| Formula | Symmetry | System | expt. | Functional | Result |
|---|---|---|---|---|---|
| PbFCl-type CaBrF | P4/nmm | - | - | r²SCAN | formation energy from the elements -3.3 eV/atom |
| MgZr$_2$S$_4$ | P2/m | - | - | PBEsol | magnetic moment 0.0 μB per atom |
| NaLaCdO$_3$ | Imm2 | - | - | r²SCAN | magnetic moment 0.0 μB per atom |
| Sr2AuBi | I4/mmm | - | - | r²SCAN+rVV10 | formation energy from the elements -0.9 eV/atom |
| CdAs$_2$O$_6$ | P$\bar{3}$1m | at 6 GPa | - | PET-OMat-S (machine-learned potential) | frequency of the lowest Γ-point optical mode (negative values denote imaginary frequencies) 142.2 1/cm; κ$_l$,avg (300 K) 12.53 W/m-K; in-plane (⊥ c) lattice thermal conductivity at 300 K 15.02 W/m-K; κ$_L$,c(300 K) 7.538 W/m-K; direction-averaged lattice contribution to the thermal conductivity at 300 K with every element isotopically pure 12.71 W/m-K |
| BaFeCu5P2 | P4/mmm | - | - | r²SCAN+rVV10 | crystallographic density D$_x$ 6.58 g cm⁻³; decomposition energy ΔE$_d$ (compound minus competing phases) 55 meV/atom; cohesive energy 4.24 eV/atom; total DOS at the Fermi energy 0.22 per eV per atom |
| LiCo$_2$O$_4$ | P2/m | - | - | spin-polarised G0W0 from HSE06 | energy of the lowest unoccupied d state relative to the CBM (G0W0 on HSE06) 0.00 eV |
| HgTe | F$\bar{4}$3m | at 2 GPa | HgTe (F-43m) at ambient pressure: volume = 33.70 Å³/atom (diffraction) | r²SCAN | volume 34 Å^3/atom |
| BaSrF$_4$ | P2$_1$/c | - | - | r²SCAN | crystallographic density D$_x$ 4.92 g cm⁻³; cohesive energy 5.36 eV/atom |
| CsGaO2 | C2/c | - | - | HSE06 | calculated band gap 4.7 eV |
| KCrAs$_2$S$_7$ | C2 | - | - | r²SCAN | formation energy from the elements -0.5 eV/atom |
| PtCu$_2$ | P$\bar{3}$m1 | - | - | optB88-vdW | ρλ perpendicular to the c-axis 7.294 10⁻¹⁶ Ω m²; ρλ along the c-axis 11.69 10⁻¹⁶ Ω m² |